Computed values

PBEsol+SOC gives GaAlBAs$_3$ [P3m1] (under biaxial strain of -3% in the (0001) plane) a computed smallest valence-to-conduction band gap at the same k-point of 0.363 eV.
DFT-LDA predicts that C16H4F6P2Se2 [P-1] has a computed smallest valence-to-conduction band gap at the same k-point of 1.506 eV.
r2SCAN meta-GGA predicts that Mg$_2$Cd$_3$Se$_3$Te$_2$ [R3m] (under biaxial strain of -1.5% in the (10$\bar{1}$0) plane) has a computed smallest valence-to-conduction band gap at the same k-point of 0.808 eV.
GGA-PBEsol gives BaCa$_3$ZnTe$_5$ [Cm] a computed smallest valence-to-conduction band gap at the same k-point of 1.300 eV.
HISS gives Cd3Be2STe4 [Cm] (+4.5% shear strain between [010] and [100]) a computed smallest valence-to-conduction band gap at the same k-point of 2.314 eV and a hole effective mass (harmonic mean over directions) of 0.335 mₑ.
HSE06 hybrid DFT predicts that Au$_2$C$_2$N$_2$TeSe [P3m1] has a computed smallest valence-to-conduction band gap at the same k-point of 0.190 eV.
DD-r2SCANH gives LiNbO3-type ZnTiO3 [R3c] (+3% biaxial strain in the (0001) plane) a computed smallest valence-to-conduction band gap at the same k-point of 5.069 eV. When unstrained ZnTiO3 (R-3) is measured, the band gap is 3.1 eV.
HSEsol gives orthorhombic ZnSiN$_2$ (under +4.5% shear between [001] and [100]) a computed smallest valence-to-conduction band gap at the same k-point of 5.059 eV.
evGW0@PBEsol predicts that Cu$_2$AlBSe$_4$ [I$\bar{4}$] has a computed smallest valence-to-conduction band gap at the same k-point of 2.435 eV.
GW (G₀W₀@HSE06) gives Rb$_2$ZnH$_4$ [I4/mmm] a computed smallest valence-to-conduction band gap at the same k-point of 4.203 eV.
HSE06 hybrid DFT predicts that BaCuSb [P6$_3$/mmc] (under biaxial strain of +1% in the (10$\bar{1}$0) plane) (remark: doubtful: the gap is so narrow that the bands may be crossed or inverted) has a computed smallest valence-to-conduction band gap at the same k-point of 0.552 eV.
HSE06+D3(BJ) predicts that C$_6$H$_9$N$_3$S$_2$ [P2$_1$] (under biaxial strain of +2.4% in the (001) plane) has a computed smallest valence-to-conduction band gap at the same k-point of 2.988 eV and a hole effective mass (harmonic mean over directions) of 3.669 mₑ.
HSE06 hybrid DFT gives Mg2SnSiN4 [I-42m] a computed smallest valence-to-conduction band gap at the same k-point of 3.206 eV.
HSE06+D3(BJ) gives orthorhombic SiSe2 [Ibam] (at 0.5 GPa) a computed smallest valence-to-conduction band gap at the same k-point of 2.860 eV.
DSH predicts that C5H10CdN4O4S2 [P212121] (at 4 GPa) has a computed smallest valence-to-conduction band gap at the same k-point of 6.750 eV.
TASK gives Ba2BiNbO6 [P-1] a computed smallest valence-to-conduction band gap at the same k-point of 2.879 eV. Measurements on Ba2BiNbO6 (double perovskite, R-3) find a smallest direct gap of 3.24 eV (film, UV-vis transmission and reflection).
SCAN0 predicts that SrMg$_2$O$_3$ [Immm] (in the BaMg$_2$O$_3$ lattice) has a computed smallest valence-to-conduction band gap at the same k-point of 5.654 eV.
HSE06 hybrid DFT predicts that CaSb$_2$ZrO$_6$ [R3] has a computed smallest valence-to-conduction band gap at the same k-point of 4.554 eV.
DD-r2SCANH gives BeZn$_4$Se$_2$Te$_3$ [Cm] a computed smallest valence-to-conduction band gap at the same k-point of 2.489 eV.
HSEsol predicts that BiSc$_3$In$_2$N$_6$ [P3m1] has a computed smallest valence-to-conduction band gap at the same k-point of 2.494 eV and a hole effective mass (harmonic mean over directions) of 0.740 mₑ.
HSE06 hybrid DFT gives AgAlO$_2$(1 1 0) [I$\bar{4}$2d] (7.0 Å thin film) a computed smallest valence-to-conduction band gap at the same k-point of 2.965 eV.
GLLB-SC gives Ba$_4$Ta$_2$O$_9$ [P6$_3$/m] (at 8 GPa) a computed smallest valence-to-conduction band gap at the same k-point of 6.958 eV.
r2SCAN meta-GGA predicts that InGa5As6 [R3] has a computed smallest valence-to-conduction band gap at the same k-point of 0.672 eV.
AM05 predicts that ZnHfN$_2$ [I4$_1$/amd] has a computed smallest valence-to-conduction band gap at the same k-point of 1.612 eV.